First-principles data

AlGaSSe, isolated sheet, two layers, parallel, Se over S | PET-MAD-S 1.6+D3(BJ) (machine-learned potential) | interlayer binding energy of the bilayer 0.183 J m⁻²
AgPtTi<sub>6</sub> [#200] | PET-OMAD-S (machine-learned potential) | average volume per atom 15.8 Å³/atom
NaH2N [P-421m], -1.5% biaxial strain in the (001) plane | HSE06+BSE | binding energy of the lowest Q = 0 exciton 0.873 eV | energy of the first bright exciton 3.223 eV | BSE refractive index at 589 nm 1.846
Hf2TiGa [P4/mmm] | r2SCAN | ρλ along the worst axis 17.5 ×10⁻¹⁶ Ω m²
Hg<sub>2</sub>P<sub>4</sub>SiSn [#82] | PBEsol | lowest zone-center optical phonon frequency (negative if imaginary) 38.91 cm⁻¹
Ca2MgBi2 [Cmc21], holes | HSE06 with spin–orbit coupling | thermopower at 600 K for a doping level of 1e+18 cm⁻³ 92 uV/K | thermopower at 600 K for a doping level of 1e+19 cm⁻³ 184 uV/K | thermopower at 600 K for a doping level of 1e+20 cm⁻³ 87 uV/K
Cl<sub>6</sub>CsRhTl [#149] | r2SCAN+rVV10 | basal-plane hole effective mass 46 m₀
Mg2CoH4 [Cmcm] | r2SCAN | spacing between the uppermost valence band and the next one of like spin 0.19 eV
CuHf<sub>10</sub>Sb<sub>5</sub> [#97] | r2SCAN | zz component of the Cu electric-field-gradient tensor in its principal axis system 3.75 ×10²¹ V/m² | Cu quadrupolar asymmetry parameter η<sub>Q</sub> 0.00 | Cu quadrupolar coupling magnitude 19.9 MHz | highest nuclear quadrupole resonance frequency of copper 9.96 MHz
type-II clathrate elemental silicon | r2SCAN | electronic dielectric constant 9.28 | ionic permittivity 0.01 | refractive index 3.05 | linear birefringence 0.000 | reflectance in the transparent region below the gap 0.256 | α<sub>e</sub> 4.08 Å³ per formula unit [experimental value: Si (diamond, Fd-3m): electronic permittivity 11.9 (298 K), refractive index 3.4 (300 K)]
tetragonal As<sub>2</sub>BaNi<sub>2</sub> | HSE06 | calculated bandgap energy 0.00 eV [experimental value: band gap 0 eV (metallic, no gap)]
CuNi<sub>3</sub> [#139] | r2SCAN | average volume per atom 10.7 Å³/atom
As<sub>4</sub>Cd<sub>2</sub>GeSi [#121] | PET-MAD-S 1.6 (machine-learned potential) | E<sub>form</sub> -0.11 eV/atom
CeNiPaS<sub>4</sub> [#2] | r2SCAN | E_above_hull 47 meV atom⁻¹ | E<sub>coh</sub> 5.58 eV/atom | ρ<sub>calc</sub> 6.22 g/cm³ | E<sub>form</sub> (SOC) -1.756 eV/atom
AlFH<sub>4</sub>K<sub>2</sub> [#123] | AFQMC on the volume (with the RPA's size correction and r2SCAN's curve) | bulk modulus K calculated with AFQMC 21.8 GPa | volume from auxiliary-field quantum Monte Carlo 15.63 Å³/atom
CrGaMnNb [#216] | r2SCAN | calculated bandgap energy 0.00 eV